Simulation summary

r2SCAN meta-GGA predicts that NaCd₂GaO₄ (space group I4̄2m) (remark: without LO-TO splitting) has a maximum zone-center phonon frequency (no LO-TO splitting) of 637 1/cm.

r2SCAN meta-GGA gives K₂CaHfSe₄ (space group P2/m) an effective mass of electrons of 0.54 m_e.

r2SCAN meta-GGA predicts that Hf₂Cu₃Ga₄ (space group Cmce) has a dNN(Cu–Ga) of 2.41 angstrom and a dNN(Hf–Cu) of 2.87 angstrom.

TM gives Ti6Si2BC (space group C2/m) (-1% biaxial strain in the (001) plane) a density of states N(E) averaged over approximately EF ± 0.2 eV of 0.644 states/eV per atom.

r2SCAN+rVV10 gives a (1 1 3) slab of CaBe2Ge2-type GdIr₂Si₂ a specific surface energy of 2.1 J m-2.

r2SCAN meta-GGA gives Cs₃IrF₇ (space group P4/mbm) a hole mass parallel to the c-axis of 26 m_e.

HSE06 hybrid DFT gives Cs4TlI4Cl (space group I4) (+1.6% uniaxial strain along [100]) a lowest zone-centre optic mode frequency (negative when imaginary) of 25.59 1/cm.

r2SCAN+rVV10 gives Be2Si2AsP3 (space group C2) a ρ_calc of 2.93 g/cm3, an E_hull (compound itself excluded from the hull) of 4 meV per atom and a cohesive energy (E_coh) of 4.31 eV atom⁻¹.

Meep, on r2SCAN gives Ta2N (space group P-31m) (gap: HSE06) a best focus (BF) difference between two pitches on the photomask of 5.5 nm and a dense-line contrast of the mask of 97.3 %.

r2SCAN meta-GGA gives ZnRh₂O₄ spinel a ΔE_hull of 0.0 meV per atom, a cohesive energy (E_coh) of 4.53 eV atom⁻¹ and a ρ_calc of 7.20 g/cm3.

GW (G0W0@r2SCAN) gives HfZr₃O₈ (space group P1̄) a calculated E_gap of 5.7 eV.

Measurements on CaBi2Ta2O9 (Cmc21) find a volume of 13.21 Å³/atom (diffraction). r2SCAN meta-GGA predicts that CaBi₂Ta₂O₉ (space group Cmc2₁) has a mean atomic volume of 13 Å3/atom.

GGA-PBEsol gives a (1 0 0) slab of Sc₅Co (space group C2/m) (15.2 Å thick) a density of states N(E) averaged over approximately EF ± 0.2 eV of 1.420 states/eV per atom.

r2SCAN+rVV10 gives C₆H₁₀CuN₈O₆ (space group P1̄) a mean atomic volume of 9 Å3/atom.

r2SCAN with HSE06 band edges predicts that interstitial H in SrCuScS3 (space group Cmcm) (in the growth that favours it most) has a formation energy for EF in the middle of the band gap of 1.70 eV.

r2SCAN+D3(BJ) gives W2VS3Se3 (space group Cm) (-3% biaxial strain in the (100) plane) a mean atomic volume of 18 Å3/atom.